First-principles data

With PBEsol, we obtain for CaMgSe2 in R3m a cell volume per atom of 22.8 Å³ per atom.
With r²SCAN+rVV10, we obtain for Ni(100) deposited on AlB2-type YSi₂(101̄0) an ideal work of separation of 4.14 J m⁻², a minimum atom–atom distance between film and substrate of 2.15 Å and a Φ(Ni) − Φ(YSi₂) of 0.38 eV.
Calculations on a random mixed crystal of Mg₂Ge₀.₃₇₁Si₀.₆₂₉ in #225 with HSE06 yield a calculated bandgap of 0.54 eV.
With HSE06 with spin–orbit coupling, we obtain for electrons in CaLa2Te4 in I-42d a 300 K Seebeck coefficient when doped to 1e+18 carriers per cubic centimeter of -388 μV K⁻¹, a 300 K Seebeck coefficient when doped to 1e+19 carriers per cubic centimeter of -204 μV K⁻¹, a 300 K Seebeck coefficient when doped to 1e+20 carriers per cubic centimeter of -111 μV K⁻¹ and a 300 K Seebeck coefficient when doped to 1e+21 carriers per cubic centimeter of -61 μV K⁻¹.
With r²SCAN+U shifted to the HSE06 gap, we obtain for Fe₂PaWO₈ in #119 a long-wavelength refractive index of 2.39, a high-frequency dielectric constant ε∞ of 5.72, an optical constant n at 589 nm of 2.44, a birefringence in the long-wavelength limit of 0.021 and an energy at which direct absorption first reaches 1 per micrometre of 1.83 eV.
Calculations on UNp₂O₆ in #71 with r2SCAN (remark: One compound that might be among its lowest competing phases, U4Np3O14 (structure by analogy, space group C2/m, with 21 atoms in its primitive cell), went uncalculated, so the energy above the hull may be too low) yield an E above hull of 4 meV per atom.
Calculations on Tl2B12H12 in Fm-3 with r²SCAN shifted to the HSE06 gap with spin–orbit coupling yield an energy at which direct absorption first reaches 10 per micrometre of 5.16 eV, a direct optical absorption coefficient α at λ = 589 nm of 0.00 per μm and an ideal solar conversion efficiency of a 0.5 micron thick PV cell without phonon-assisted absorption of 0.0 %.
Calculations on CdSn₂As₂ in #166 (+4.5% shear deformation between [112̄0] and [11̄00]) with SevenNet-0 (machine-learned potential) yield a min. optical phonon freq. at Γ (imag. as negative) of 32.42 1/cm.
Calculations on CuAlSnSe4 in I-4 with r²SCAN+rVV10 yield a shear modulus μ of 23.9 GPa, an E of 60.3 GPa, a Poisson's ratio σ of 0.26, a mass density of 5.07 g/cc, a bulk modulus (K) of 42.4 GPa and a universal anisotropy index (5G_V/GR + KV/KR − 6) of 0.85.
Calculations on electron carriers in wurtzite gallium antimonide with HSE06 with spin–orbit coupling yield a maximum PF/τ at 300 K with a Seebeck coefficient of at least 100 μV/K in magnitude of 2.8 ×10¹⁰ W/(m K² s) and a maximum PF/τ at 600 K with a Seebeck coefficient of at least 100 μV/K in magnitude of 67 ×10¹⁰ W/(m K² s).
Calculations on MoCr₃Ga₂C₂ in #156 with r²SCAN with spin–orbit coupling yield a spin-only magnetisation of 0.20 T.
With WC, we obtain for the Zr_In defect in D019 Ti₃In (25% Zr doping) a N(E) within ~0.4 eV of EF of 1.292 states/eV per atom.
Calculations on FeAlGe in #131 with TPSS yield a calculated bandgap of 0.00 eV.
Calculations on dhcp palladium ([112̄0] axis strained uniaxially by -0.8%) with vdW-DF-cx yield a N(E) within ~0.2 eV of EF of 2.140 states/eV per atom, a mean magnitude of the group velocity on the Fermi surface of 2.400 10⁵ m/s, an energy difference ΔE with respect to the unstrained lattice of 0.416 meV per atom and a uniaxial stress σ (positive in tension) of -1.274 GPa.
With r2SCAN, we obtain for ZrPd₃ in #139 an a-axis length of 4.001 Å, a c-axis length of 8.076 Å, a mass density of 10.55 g/cc, an average nearest-neighbour interatomic distance of 2.829 Å and a min. internuclear distance of 2.829 Å.
Calculations on Li2PbPuCl8 in P-1 with r²SCAN+U yield a mean net atomic charge of Li from Bader analysis of 0.90 e, a mean net atomic charge of Pb from Bader analysis of 1.37 e, a mean net atomic charge of Pu from Bader analysis of 2.30 e and a mean net atomic charge of Cl from Bader analysis of -0.69 e.
With r²SCAN with HSE06 band edges, we obtain for the Mg_Al defect in aluminium vanadate in #2 (most favourable growth environment for this defect, position 2i, (x, y, z) = (0.46, 0.38, 0.71)) (remark: further charges may be stable) a defect formation energy at mid-gap of 0.70 eV.
Calculations on CuZn2SeO6 in C2/c with r²SCAN+U yield a magnitude of the Zn quadrupole coupling constant of 10.6 MHz, a highest-frequency Zn NQR line of 2.97 MHz, a principal EFG component Vzz at the Se site of 0.70 ×10²¹ V/m² and a Se quadrupolar asymmetry parameter ηQ of 0.27.
With r²SCAN+U, we obtain for Ca₂MnTa₂O₈ in #15 a largest sphere-integrated spin magnetisation of 4.23 Bohr magnetons.
With r²SCAN+DMFT at 600 K with a fixed double counting, paramagnetic, we obtain for Fe₃Co₂Rh in #164 (double counting: fixed, kelvin: 600) a DMFT bandgap Eg in the PM phase of 0.0 eV, a maximum single-axis long-lived local moment of the paramagnetic phase from DMFT of 2.52 Bohr magnetons and a largest DMFT instantaneous on-site magnetic moment (z component) of 2.76 Bohr magnetons.
Calculations on the Alᵢ defect in HfSiO₄ glass with HSE06 (remark: this method missed its lab check; a learned potential made the glass; only 3 of 6 sites gave a value) yield a spread (1σ) across sites of the vertical defect level above Ev for charge +2 to +1 of 0.26 eV.
In experiments on Co2TiGa (Fm-3m), the volume is 12.47 Å³/atom (diffraction). With r²SCANh, we obtain for full-Heusler Co₂TiGa a cell volume per atom of 12.5 Å³ per atom.
With r2SCAN, we obtain for Lu₃SnC in #221 a plasma frequency ωp of 3.4 eV, an rms Fermi velocity of 0.48 ×10⁶ m/s, a density of states at the Fermi level for both spins of 0.42 per eV per atom, an electron-phonon interaction constant λel-ph of 0.28, an electron–phonon transport coupling constant λtr of 0.32 and a phonon energy ħω where cumulative λtr(ω) reaches λtr/2 of 12 meV.
Calculations on AgCrSnSe₄ in #74 with r2SCAN yield a compression modulus of 65 GPa.
With r2SCAN, we obtain for La₂CoCuC in #123 a hyperbolic spectral bandwidth Δ(ħω) of 0.00 eV and an interband ε2 averaged over 800–2500 nm of 28.
With r²SCAN with spin–orbit coupling, we obtain for electron carriers in yttrium oxyfluoride in #62 a maximum PF/τ at 300 K with a Seebeck coefficient of at least 100 μV/K in magnitude of 3.4 ×10¹⁰ W/(m K² s).
With r2SCAN, we obtain for CaAuGa in #62 a DOS at the Fermi level of 0.41 per eV per atom.
Calculations on Sr₂InNpO₆ in #14 with r²SCAN+U yield a size of the spin moment per neptunium atom with spin-orbit interaction included of 1.71 Bohr magnetons.
With r2SCAN, we obtain for Ag2Zn8Al3 in P2/m an interband part of Im ε(ω) at a photon energy of 0.5 eV of 193, an interband part of Im ε(ω) at a photon energy of 0.75 eV of 127, an interband part of Im ε(ω) at a photon energy of 1 eV of 73, an interband part of Im ε(ω) at a photon energy of 1.25 eV of 42, an interband part of Im ε(ω) at a photon energy of 1.5 eV of 29 and an interband part of Im ε(ω) at a photon energy of 2 eV of 25.
Calculations on NaTi₂(P₂O₇)₂ in #1 with r²SCAN+U shifted to the HSE06 gap yield a long-wavelength refractive index of 1.72, a high-frequency dielectric constant ε∞ of 2.97, an optical constant n at 589 nm of 1.68, a birefringence in the long-wavelength limit of 0.050, an optical birefringence at 589 nm of 0.154 and an energy at which direct absorption first reaches 1 per micrometre of 1.96 eV.
With r2SCAN, we obtain for ScHfSn in #194 a mass density of 8.75 g/cc, an energy relative to competing phases of 113 meV per atom, a cohesive energy of the solid of 5.00 eV atom⁻¹ and a Fermi-level density of states of 1.01 per eV per atom.
With HSE06, we obtain for N on O's site next to a vacancy of O in MgO in Fm-3m a binding energy Eb for Fermi level in the middle of the gap (energy cost of separating the pair) of 0.61 eV, a binding energy Eb for Fermi level at the conduction band minimum (energy cost of separating the pair) of 0.06 eV and a binding energy Eb for neutral defects (energy cost of separating the pair) of 1.94 eV.